Calculations on Pr2NiO4 (P42/ncm) with r²SCAN+U yield a per-axis rms displacement of Pr atoms from equilibrium at 0 K of 0.033 Å, a per-axis rms displacement of Ni atoms from equilibrium at 0 K of 0.038 Å and a per-axis rms displacement of O atoms from equilibrium at 0 K of 0.059 Å.

With r²SCAN and HSE06, we obtain for Cu$_{3}$Ga$_{2}$(SeO$_{3}$)$_{6}$ (P2$_{1}$/c) a frequency of the strongest IR mode of 697 cm^-1, a maximum IR mode intensity of 3060 km/mol, a ΣI_IR of 16463 km/mol and a maximum polar LO phonon wavenumber of 854 cm^-1.

With r²SCAN, we obtain for amorphous Al$_{25}$Nb$_{9}$Ni$_{61}$Ta$_{5}$ (remark: a learned potential made the glass) a density of 8.020 g cm⁻³ and an energy of formation ΔE$_{f}$ of -0.319 eV/atom.

Calculations on Ru$_{3}$Sn$_{7}$ (Im$\bar{3}$m) with AM05 yield a ΔH$_{f}$ of -0.24 eV/atom.

With HSE, we obtain for C$_{4}$H$_{6}$F$_{4}$O$_{2}$ (P2$_{1}$/c) a calculated band-gap energy of 7.93 eV.

With r²SCAN+D3(BJ)-ATM, we obtain for the (11$\bar{2}$0) face of Li$_{2}$BaSrSb$_{2}$ (P$\bar{3}$m1) (film 7.2 angstroms in thickness) a surface formation energy of 0.79 J/m^2.

With SevenNet-l3i5 (machine-learned potential), we obtain for zinc-blende ZnS an average volume per atom of 20.2 A^3/atom. Measurements on it find a volume of 19.78 Å³/atom (diffraction).

Calculations on Na$_{2}$TeI$_{6}$ (R$\bar{3}$) with HSE yield a calculated E$_{g}$ (direct) of 2.68 eV, a calculated band gap with SOC of 2.14 eV and a calculated SOC-corrected minimum direct gap of 2.24 eV.

Calculations on an oxygen interstitial ($\mathrm{O_{i}}$) in CaFe2O4-type CaCo$_{2}$O$_{4}$ (in the growth limit that most favours this defect) with r²SCAN with HSE06 band edges (remark: further charges may be stable) yield an energy of formation for net charge 0 with the electron chemical potential at the VBM of 3.70 eV.

With r²SCAN, we obtain for YWN$_{3}$ (Ama2) (T = 300 K) a median heat-carrier speed in the most thermally conductive direction of 2.7 km/s and a median phonon lifetime (heat-carrying modes, κ$_{max}$ direction) of 8.9 ps.

Calculations on RhCu$_{2}$Au (P4/mmm) with r²SCAN yield an average QTAIM atomic volume of Rh of 15.5 Å^3, an average QTAIM atomic volume of Cu of 10.9 Å^3 and an average QTAIM atomic volume of Au of 17.5 Å^3.

With r²SCAN, we obtain for La$_{10}$Os$_{7}$Ir$_{3}$Si$_{10}$ (Pmm2) a B$_{0}$ of 76 GPa.

With LC-ωPBE, we obtain for K$_{4}$Nb$_{2}$S$_{11}$ (Pca2$_{1}$) (geometry optimized at the r²SCAN+rVV10 level) a calculated E$_{g}$ (direct) of 7.22 eV.

Calculations on C$_{10}$H$_{12}$Nd$_{2}$O$_{14}$ (P$\bar{1}$) with r²SCAN+rVV10 shifted to the HSE06 gap yield a zero-frequency electronic refractive index of 1.65, an optical dielectric constant of 2.73, an index of refraction at 589 nm of 1.67, a birefringence Δn at long wavelengths of 0.098, a Δn at 589 nm of 0.106 and a ν$_{d}$ of 57.

Calculations on hexagonal K$_{2}$GeF$_{6}$ (P6$_{3}$mc) with r²SCAN shifted to the HSE06 gap yield an optical absorption edge at 1 μm⁻¹ (direct transitions only) of 9.27 eV, a calculated absorption threshold measured from the band-gap energy of 0.48 eV, an optical absorption edge at 10 μm⁻¹ (direct transitions only) of 9.58 eV, a direct absorption coefficient at 589 nm of 0.00 per μm and an ideal solar conversion efficiency of a 0.5 micron thick PV cell without phonon-assisted absorption of 0.0 %.

Calculations on CsTlZn2Cl6 (C2/c) with r²SCAN+rVV10 yield an electric field gradient V$_{zz}$ at Cs of 4.28 ×10²¹ V/m², an asymmetry parameter η of the Cs EFG tensor of 0.37, a magnitude of the Cs quadrupole coupling constant of 0.355 MHz, a highest-frequency Cs NQR line of 0.075 MHz, an electric field gradient V$_{zz}$ at Tl of 6.58 ×10²¹ V/m² and an asymmetry parameter η of the Tl EFG tensor of 0.43.

With GGA-PBEsol, we obtain for Ga$_{4}$NAs$_{3}$ (Pmm2) a N(E) within ~0.2 eV of E$_{F}$ of 0.039 states/eV per atom.

With r²SCAN, we obtain for AgOF (P-1) a linear strain along a (%) per 1% increase in volume of 0.64, a Δb/b (%) per 1% ΔV/V of -0.41 and a percent change in lattice parameter c per 1% change in volume of 1.07.

Calculations on the (111) surface of Cu2CdSnTe2Se2 (Fmm2) (ending in half a plane of Se over Cu) with r²SCAN+rVV10 yield a workfunction of 5.44 eV.

Calculations on orthorhombic beta-LiAlO$_{2}$ with GW (G0W0 from r²SCAN) yield a calculated band-gap energy of 8.58 eV.

With r²SCAN+U, we obtain for Li3NiFe3O8 (R-3m) a magnetic moment per atom of 0.00 μB per atom.

Calculations on the (210) face of tetragonal BaTiO$_{3}$ (terminated by half a plane of BaO over TiO$_{2}$) with r²SCAN yield a surface formation energy of 1.02 J/m^2.

With GGA-PBEsol, we obtain for In$_{2}$NP (P3m1) (ordering with P3m1 symmetry, 25% of pairs unlike) a calculated band-gap energy of 0.00 eV.

With r²SCAN, we obtain for Sr2CaGe2 (P4/mbm) a magnitude of the Ca quadrupole coupling constant of 3.05 MHz, a highest-frequency Ca NQR line of 0.654 MHz, an electric field gradient V$_{zz}$ at Ge of -5.69 ×10²¹ V/m², an asymmetry parameter η of the Ge EFG tensor of 0.96, a magnitude of the Ge quadrupole coupling constant of 27.0 MHz and a highest-frequency Ge NQR line of 4.14 MHz.